First-principles data

Task: estimate the r2SCAN result for HgSbF₆ in P4₂/mcm.
Answer: volume 16 Å3/atom

Task: estimate the r2SCAN result for BaSrMg2 in P4/mmm.
Answer: volume 39 Å3/atom

Task: estimate the MS0 result for Lu2TeS in R-3m.
Answer: volume 23 Å3/atom

Task: estimate the r2SCAN result for Laves phase Mg₂Cu₃Si.
Answer: volume 14 Å3/atom

Task: estimate the r2SCAN result for YRhB4 in I4/mmm.
Answer: volume 11 Å3/atom

Task: estimate the PBEsol result for CuGa₄AlTe₈ in P-42m (+3% [001] uniaxial strain).
Answer: volume 30 Å3/atom

Task: estimate the r2SCAN result for CuAs2O6 in C2/m.
Answer: volume 10 Å3/atom

As measured, Th7Rh3 (P63mc) has a volume of 27.40 Å³/atom (diffraction).
Task: estimate the MS2 result for Th₇Rh₃ in P6₃mc.
Answer: volume 26 Å3/atom

Task: estimate the r2SCAN result for Mg₃In₂Sn in P4/mmm.
Answer: volume 23 Å3/atom

Q: What does r2SCAN give for Hf₄CuC₂ in Cmcm?
A: The volume is 15 Å3/atom.

Task: estimate the r2SCAN result for ordered PbHg₂S₀.₅Se₂.₅ in P3m1.
Answer: volume 32 Å3/atom

Q: What does SevenNet-0 (machine-learned potential) give for ordered MgGeP₁.₅As₀.₅ in Pm (-1% [001] uniaxial strain)?
A: The volume is 23 Å3/atom.

Task: estimate the r2SCAN result for Li2HfWO6 in R3.
Answer: volume 11 Å3/atom

In experiments on As2O5 (P212121), the volume is 12.07 Å³/atom (diffraction).
Q: What does r2SCAN give for As₂O₅ (diarsenic pentoxide) in P4₁2₁2?
A: The volume is 12 Å3/atom.

Task: estimate the r²SCAN+rVV10 result for In₂AsTe in P4/mmm.
Answer: volume 26 Å3/atom

Q: What does r²SCAN+U give for Cu3Co9O16 in Cm?
A: The volume is 9 Å3/atom.